Simulation summary

Q: What does PET-OMAD-S (machine-learned potential) give for palladium (Pd)?
A: The mean linear expansion coefficient α at 300 K is 13.07 10⁻⁶/K, the thermodynamic Grüneisen parameter γ_th at 300 K is 2.966, the isobaric heat capacity C_p at T = 300 K is 24.66 J/(mol K) and the entropy at 298.15 K is 35.59 J/(mol K).
Experiment gives it a linear thermal expansion coefficient of 11.6 10⁻⁶/K (fcc, 293 to 373 K), a Grüneisen parameter of 2.25 (lattice part, low-temperature limit), a heat capacity of 6.21 cal/(mol K) (fcc) and a standard entropy of 9.05 cal/(mol K) (298 K).

Task: estimate the PBEsol result for PdPtAl4 (P4/mmm, tetragonal).
Answer: mean linear expansion coefficient α at 300 K 8.728 10⁻⁶/K, thermodynamic Grüneisen parameter γ_th at 300 K 1.517, isobaric heat capacity C_p at T = 300 K 139.56 J/(mol K) and entropy at 298.15 K 174.00 J/(mol K)

Q: What does PBEsol give for cubic strontium fluoride (SrF2) (initially fluorite-type)?
A: The mean linear expansion coefficient α at 300 K is 17.82 10⁻⁶/K, the thermodynamic Grüneisen parameter γ_th at 300 K is 1.682, the isobaric heat capacity C_p at T = 300 K is 69.78 J/(mol K) and the entropy at 298.15 K is 82.05 J/(mol K).
Experiment gives it a linear thermal expansion coefficient of 18.4 10⁻⁶/K (fluorite, 300 K), a Grüneisen parameter of 1.637 (fluorite, 295 K), a heat capacity of 69.9 J/(mol K) (295 K) and a standard entropy of 82.1 J/(mol K) (298 K).

Task: estimate the PET-OMAD-S (machine-learned potential) result for Sr2GaNbO6 (I4/m, tetragonal) (remark: doubtful: the cell is unstable against strain in DFT).
Answer: mean linear expansion coefficient α at 300 K 10.54 10⁻⁶/K, thermodynamic Grüneisen parameter γ_th at 300 K 1.868, isobaric heat capacity C_p at T = 300 K 206.3 J/(mol K) and entropy at 298.15 K 225.7 J/(mol K)

Q: What does PBEsol give for A15 Nb3Pt (Pm-3n)?
A: The mean linear expansion coefficient α at 300 K is 6.413 10⁻⁶/K, the thermodynamic Grüneisen parameter γ_th at 300 K is 1.789, the isobaric heat capacity C_p at T = 300 K is 99.28 J/(mol K) and the entropy at 298.15 K is 143.68 J/(mol K).

Task: estimate the PET-OMAD-S (machine-learned potential) result for zinc blende gallium nitride (GaN).
Answer: mean linear expansion coefficient α at 300 K 4.121 10⁻⁶/K, thermodynamic Grüneisen parameter γ_th at 300 K 0.851, isobaric heat capacity C_p at T = 300 K 35.92 J/(mol K) and entropy at 298.15 K 33.50 J/(mol K)
As measured, GaN (P63mc) has a heat capacity of 35.4 J/(mol K) (single crystal, 298 K, DSC) and a standard entropy of 36.5 J/(mol K) (powder, 298 K, heat-capacity calorimetry). As measured, GaN (hexagonal, P63mc) has a linear thermal expansion coefficient of 5.59 10⁻⁶/K.

Task: estimate the r²SCAN result for B1 barium telluride (BaTe).
Answer: mean linear expansion coefficient α at 300 K 14.32 10⁻⁶/K, thermodynamic Grüneisen parameter γ_th at 300 K 1.426, isobaric heat capacity C_p at T = 300 K 50.14 J/(mol K) and entropy at 298.15 K 100.26 J/(mol K)
As measured, it has a standard entropy of 99.6 J/(mol K) (298 K).

Task: estimate the PBEsol result for Sc3BSn (Pm-3m, cubic).
Answer: mean linear expansion coefficient α at 300 K 8.890 10⁻⁶/K, thermodynamic Grüneisen parameter γ_th at 300 K 1.289, isobaric heat capacity C_p at T = 300 K 109.20 J/(mol K) and entropy at 298.15 K 136.80 J/(mol K)